monoclinic aluminum orthovanadate (space group P2/c); DFT (PBEsol) (remark: without LO-TO splitting); highest zone-center phonon: 836 cm-1
cubic CaAgRhH₆ (space group F-43m); DFT (PBEsol) (remark: without LO-TO splitting); highest zone-center phonon: 1904 cm-1
orthorhombic AgPdO₂ (space group Pmmm); DFT (r2SCAN) (remark: doubtful: two programs disagree under PBEsol; without LO-TO splitting); highest zone-center phonon: 546 cm-1
monoclinic FeV₂Se₄ (space group Cm); DFT (r2SCAN) (remark: without LO-TO splitting); highest zone-center phonon: 288 cm-1
orthorhombic ordered Cd₀.₆Hg₀.₄S₀.₄Te₀.₆ (space group Imm2); DFT (PBEsol) (remark: without LO-TO splitting); highest zone-center phonon: 253 cm-1
orthorhombic KSnAsS₅ (space group Pbam); r2SCAN+rVV10 (remark: without LO-TO splitting); highest zone-center phonon: 514 cm-1
rhombohedral disilicon hexabromide (space group R-3), at 4 GPa; SevenNet-l3i5+D3(BJ) (machine-learned potential) (remark: without LO-TO splitting); highest zone-center phonon: 605 cm-1
orthorhombic molybdic oxide (space group Pnma); DFT (r2SCAN) (remark: has imaginary modes; without LO-TO splitting); highest zone-center phonon: 1034 cm-1 [observed: highest zone-centre phonon = 995 cm⁻¹ (α, orthorhombic, powder, Raman-active modes only, Raman scattering)]
monoclinic Ag₂HgSiS₂Se₂ (space group C2); B3LYP+SOC (remark: without LO-TO splitting); highest zone-center phonon: 474 cm-1
trigonal Sc₂WO₆ (space group P321); r2SCANh (remark: without LO-TO splitting); highest zone-center phonon: 867 cm-1
monoclinic bismuth orthoniobate (space group Cc); r2SCANh (remark: without LO-TO splitting); highest zone-center phonon: 893 cm-1 [observed: BiNbO4 (Pnna): highest zone-centre phonon = 894 cm⁻¹ (powder, Raman scattering at room temperature)]
tetragonal AcCuOTe (space group P4/nmm), +1% biaxial strain in the (001) plane; DFT (PBEsol) (remark: without LO-TO splitting); highest zone-center phonon: 389 cm-1
trigonal Cs₂U(PO₄)₂ (space group P-3m1); r2SCAN+U (remark: has imaginary modes; without LO-TO splitting); highest zone-center phonon: 1166 cm-1
cubic Laves phase TiCr₂; DFT (r2SCAN) (remark: without LO-TO splitting); highest zone-center phonon: 410 cm-1
AgPt2CoAl4 (space group Cmmm); DFT (PBEsol) (remark: without LO-TO splitting); highest zone-center phonon: 333 cm-1
orthorhombic Sc₂Ru₂Al (space group Immm), on the lattice of Sc2Co2Al; DFT (PBEsol) (remark: without LO-TO splitting); highest zone-center phonon: 469 cm-1
orthorhombic CdHg₂Se₂Te (space group Cmc2₁); DFT (PBEsol) (remark: without LO-TO splitting); highest zone-center phonon: 183 cm-1
tetragonal InAl₂P₃ (space group I-4m2); DFT (PBEsol) (remark: without LO-TO splitting); highest zone-center phonon: 428 cm-1
rhombohedral CuMnIn₄S₈ (space group R3m); DFT (r2SCAN) (remark: without LO-TO splitting); highest zone-center phonon: 369 cm-1
triclinic AuTiF₆ (space group P-1); r2SCAN+U+rVV10 (remark: without LO-TO splitting); highest zone-center phonon: 630 cm-1
tetragonal cadmium silicon diarsenide (space group P-4m2); DFT (LDA) (remark: without LO-TO splitting); highest zone-center phonon: 409 cm-1
trigonal Ba₃SrTa₂O₉ (space group P-3m1), +2.4% biaxial strain in the (10-10) plane, other dimensions held; HISS (remark: without LO-TO splitting); highest zone-center phonon: 847 cm-1
half-Heusler TiCoAs; optB88-vdW (remark: without LO-TO splitting); highest zone-center phonon: 276 cm-1
orthorhombic ScInTe₃ (space group Cmc2₁); rVV10 (remark: without LO-TO splitting); highest zone-center phonon: 217 cm-1